DFT (r2SCAN) predicts that TiV7 (R-3m) has an elastic modulus c11 of 161 GPa, an elastic modulus c12 of 105 GPa, an elastic modulus c13 of 99.3 GPa, an elastic modulus c33 of 186 GPa, an elastic modulus c44 of 50.5 GPa and an elastic modulus c14 of 4.2 GPa. DFT (r2SCAN) gives SnP4 (P2_1/c) an elastic modulus c44 of 28.5 GPa, an elastic modulus c55 of 19.5 GPa, an elastic modulus c66 of 27.5 GPa, an elastic modulus c15 of 2.8 GPa, an elastic modulus c25 of -0.5 GPa and an elastic modulus c35 of -2.7 GPa. r2SCAN+rVV10 gives SbAsO4 (P2_1/m) an elastic modulus c44 of 19.2 GPa, an elastic modulus c55 of 23.3 GPa, an elastic modulus c66 of 8.3 GPa, an elastic modulus c15 of 7.4 GPa, an elastic modulus c25 of 4.0 GPa and an elastic modulus c35 of 0.8 GPa. DFT (r2SCAN) predicts that K2EuWO4(PO4) (Ibca) has an elastic modulus c11 of 112 GPa, an elastic modulus c12 of 33.7 GPa, an elastic modulus c13 of 20.6 GPa, an elastic modulus c22 of 125 GPa, an elastic modulus c23 of 26.6 GPa and an elastic modulus c33 of 88.7 GPa. DFT (r2SCAN) predicts that Pd4Zn3In2 (C2/m) has an elastic modulus c55 of 35.5 GPa, an elastic modulus c66 of 61.3 GPa and an elastic modulus c15 of 19.7 GPa. DFT (r2SCAN) predicts that AgAlGeO4 (I-4) has an elastic modulus c16 of 2.4 GPa. DFT (r2SCAN) gives molybdenum (Mo) (Im-3m) an elastic modulus c11 of 495 GPa, an elastic modulus c12 of 163 GPa and an elastic modulus c44 of 106 GPa. In experiments on it, the C11 is 462 GPa (single crystal, 300 K), the C12 is 176 GPa (bcc, single crystal, 298 K) and the C44 is 110 GPa (bcc, single crystal, 298 K). DFT (r2SCAN) predicts that K2Cu(SO4)2·6H2O (P21/c) has an elastic modulus c46 of -0.5 GPa. DFT (r2SCAN) gives Ba3Ga4O9 (P-1) an elastic modulus c11 of 116 GPa, an elastic modulus c12 of 52.3 GPa, an elastic modulus c13 of 65.9 GPa, an elastic modulus c22 of 126 GPa, an elastic modulus c23 of 52.1 GPa and an elastic modulus c33 of 127 GPa. DFT (r2SCAN) predicts that La2Nb2N5 (C2/m) has an elastic modulus c11 of 272 GPa, an elastic modulus c12 of 128 GPa, an elastic modulus c13 of 61.2 GPa, an elastic modulus c22 of 369 GPa, an elastic modulus c23 of 129 GPa and an elastic modulus c33 of 146 GPa. DFT (r2SCAN) predicts that K3VO(CO3)(O2)2 (Cm) has an elastic modulus c46 of -0.4 GPa. DFT (r2SCAN) gives MgVFe4 (F-43m) an elastic modulus c11 of 209 GPa, an elastic modulus c12 of 77.2 GPa and an elastic modulus c44 of 94.8 GPa. DFT (r2SCAN) predicts that β-VO(PO4) (Pnma) has an elastic modulus c44 of 31.8 GPa, an elastic modulus c55 of 45.8 GPa and an elastic modulus c66 of 38.9 GPa. DFT (r2SCAN) predicts that Sr2Ir3PdGa4 (P-4m2) has an elastic modulus c11 of 162 GPa, an elastic modulus c12 of 72.9 GPa, an elastic modulus c13 of 106 GPa, an elastic modulus c33 of 164 GPa, an elastic modulus c44 of 41.6 GPa and an elastic modulus c66 of 34.7 GPa. DFT (r2SCAN) predicts that Cu2CdGeSe2S2 (Fmm2) has an elastic modulus c44 of 35.7 GPa, an elastic modulus c55 of 36.7 GPa and an elastic modulus c66 of 16.3 GPa. DFT (r2SCAN) gives diiron silicide (Fe2Si) (P4/mmm) an elastic modulus c11 of 347 GPa, an elastic modulus c12 of 160 GPa, an elastic modulus c13 of 174 GPa, an elastic modulus c33 of 357 GPa, an elastic modulus c44 of 130 GPa and an elastic modulus c66 of 138 GPa. DFT (r2SCAN) predicts that hexagonal lithium iodate has an elastic modulus c11 of 89.7 GPa, an elastic modulus c12 of 34.4 GPa, an elastic modulus c13 of 9.5 GPa, an elastic modulus c33 of 56.7 GPa and an elastic modulus c44 of 17.7 GPa. When LiIO3 (P63) is measured, the C11 is 81.24 GPa (hexagonal, single crystal, 298 K, constant electric field), the C12 is 31.84 GPa (hexagonal, single crystal, 298 K, constant electric field), the C13 is 20.8 GPa (α, single crystal, constant electric field), the C33 is 56.7 GPa (point group 6, single crystal) and the C44 is 18 GPa (α, hexagonal, single crystal, 293 K, ultrasonic). DFT (r2SCAN) gives BaCaInGa (F-43m) an elastic modulus c11 of 49.0 GPa, an elastic modulus c12 of 23.1 GPa and an elastic modulus c44 of 19.6 GPa. DFT (r2SCAN) predicts that Na5WO4N (Cmc2_1) has an elastic modulus c11 of 130 GPa, an elastic modulus c12 of 47.0 GPa, an elastic modulus c13 of 23.1 GPa, an elastic modulus c22 of 104 GPa, an elastic modulus c23 of 39.9 GPa and an elastic modulus c33 of 121 GPa. DFT (r2SCAN) predicts that Zn3In2O6 (P1) has an elastic modulus c45 of 0.5 GPa, an elastic modulus c46 of -4.6 GPa and an elastic modulus c56 of -0.1 GPa. r2SCAN+rVV10 predicts that Y4AsPTe2 (P2/m) has an elastic modulus c11 of 140 GPa, an elastic modulus c12 of 37.3 GPa, an elastic modulus c13 of 52.2 GPa, an elastic modulus c22 of 141 GPa, an elastic modulus c23 of 52.8 GPa and an elastic modulus c33 of 124 GPa. r2SCAN+rVV10 predicts that β-cuprous aluminum tetrachloride has an elastic modulus c11 of 31.7 GPa, an elastic modulus c12 of 12.7 GPa, an elastic modulus c13 of 7.6 GPa, an elastic modulus c22 of 21.7 GPa, an elastic modulus c23 of 8.0 GPa and an elastic modulus c33 of 39.3 GPa. DFT (r2SCAN) gives Ge5Si11 (Cm) an elastic modulus c11 of 186 GPa, an elastic modulus c12 of 28.7 GPa, an elastic modulus c13 of 52.5 GPa, an elastic modulus c22 of 185 GPa, an elastic modulus c23 of 54.7 GPa and an elastic modulus c33 of 160 GPa. r2SCAN+rVV10 gives C22H28Ag2N4O10S2 (P-1) an elastic modulus c44 of 12.5 GPa, an elastic modulus c55 of 28.2 GPa, an elastic modulus c66 of 5.4 GPa, an elastic modulus c14 of 6.6 GPa, an elastic modulus c15 of -12.8 GPa and an elastic modulus c16 of -4.4 GPa.